Computed values

formula	space group	case	method	remark	result	measured
SrCsAsO₄	Cmcm	-	DFT (r2SCAN)	-	density 4.71 g/cm³; energy above competing phases 69 meV/atom; cohesive energy 4.59 eV/atom	-
Sc₂BC₂	I4/mmm	-	r2SCAN+rVV10	-	net moment 0.0 μB/atom	-
AlBAs₂	P4̄m2	+1% uniaxial strain along [100], other dimensions held	DFT (PBEsol)	-	mean distance to the nearest neighbour 2.221 Å; shortest distance from Al to its first shell of neighbours 2.408 Å; longest distance from Al to its first shell of neighbours 2.413 Å	-
LiB3O5	I-42d	-	r2SCAN+rVV10	-	density 1.73 g/cm³; energy above competing phases 27 meV/atom; cohesive energy 6.46 eV/atom	LiB3O5 (Pna21): density 2.4 g/cm³ (single crystal)
D022 Ni₃Ta	I4/mmm	-	DFT (r2SCAN)	-	density of states within about 0.2 eV of the Fermi level 0.364 states/eV per atom; mean Fermi velocity 4.502 10⁵ m/s; shear modulus (Hill average) 103.0 GPa; Young's modulus (Hill average) 270.7 GPa; elastic constant C11 330.3 GPa; elastic constant C12 218.0 GPa	-
NbKN₂	I4̄2d	temperature: 300, bands: hse06, carriers: holes, doping: 19	r2SCAN's bands fitted to HSE06's (with spin-orbit coupling)	-	band gap of the bands used, in HSE06 with spin-orbit coupling 3.18 eV	-
V₂B₅O₁₀	P321	-	DFT (PBE)	-	largest atomic moment 1.85 μB; magnetisation 0.37 T; size of the spin polarisation at Fermi level 100 %; lead of parallel spins over the best other order 0.0 meV per magnetic atom	-
MgPb2S2Se	I4/mmm	-	DFT (PBEsol)	-	lowest optical phonon at the zone centre (negative if imaginary) 36.60 cm⁻¹	-
NaInCr2O8·2H2O	C2/m	-	DFT (r2SCAN)	-	volume 11 Å³/atom	volume 11.40 Å³/atom (293 K, diffraction)
Li₂ZnC₂O₆	P1̄	-	hybrid DFT (HSE06)	-	computed least direct gap 7.07 eV	-
ZnTl₂F₄	I4/mmm	-	DFT (r2SCAN)	-	net moment 0.0 μB/atom	-
TlKF₂	R3̄m	-	DFT (r2SCAN)	-	highest vibration at Γ, without the longitudinal shift 258 cm⁻¹; strongest Raman line between 120 and 400 cm⁻¹ 258 cm⁻¹; scattering efficiency of the strongest Raman line between 120 and 400 cm⁻¹ 31.6 10⁻⁹ per cm and steradian; scattering efficiency of all the Raman lines between 120 and 400 cm⁻¹, longitudinal ones aside 33.4 10⁻⁹ per cm and steradian; share of the strongest Raman line between 120 and 400 cm⁻¹ in the spectrum's area 95 %	-
PbSc₃C	Pm3̄m	-	DFT (LDA)	-	lowest optical phonon at the zone centre (negative if imaginary) 129.0 cm⁻¹	-
Fe₂U₃Si₇	Cmmm	-	DFT (PBE)	-	largest atomic moment 1.71 μB; magnetisation 0.00 T; size of the spin polarisation at Fermi level 0.0 %; lead of parallel spins over the best other order -8 meV per magnetic atom	-
PdCrO4	Pmn21	-	DFT (r2SCAN)	-	density 4.89 g/cm³; cohesive energy 4.41 eV/atom	-
Sc3CoC4	Immm	-	DFT (r2SCAN)	-	volume 11 Å³/atom	volume 11.11 Å³/atom (293 K, diffraction)
SnPtSSe3	Pm	sheet, 2 layers	PBE+D3(BJ)	doubtful	mean electron mass 1.07 m_e	-
Li₅NaF₆	P3̄m1	-	hybrid DFT (HSE06)	-	computed band gap 10.0 eV	-
In₈RhY₂	P4/mmm	-	DFT (r2SCAN)	-	energy of formation -0.5 eV/atom	-
ScTiO3	R-3	no spin	DFT (r2SCAN)	-	energy of formation -3.4 eV/atom	-
MoFeO₄	P2/c	-	r2SCAN+U	-	density 5.36 g/cm³; energy above competing phases 6 meV/atom	MoFeO4 (β (MnMoO4 type, monoclinic), C2/m): density 4.368 g/cm³ (X-ray density)
Ta₃Ba₂Na₂O₁₀	I4/mmm	-	DFT (r2SCAN)	-	density 7.39 g/cm³; cohesive energy 6.45 eV/atom; states at Fermi level 0.21 per eV per atom	-
PtNa₂S₂	Cmc2₁	-	the Wannier-Mott model (on r2SCAN's masses and permittivity)	-	radius of the exciton by the Wannier-Mott model 4.1 Å; binding energy of the exciton by the Wannier-Mott model 0.328 eV	-
CuAg₂F₄	Cmce	double counting: following, kelvin: 600	PBEsol+DMFT at 600 K, paramagnetic	-	paramagnet's gap by DMFT 1.7 eV; paramagnet's largest lasting local moment along one axis by DMFT 1.0 μB; largest instantaneous local moment along one axis by DMFT 0.98 μB	-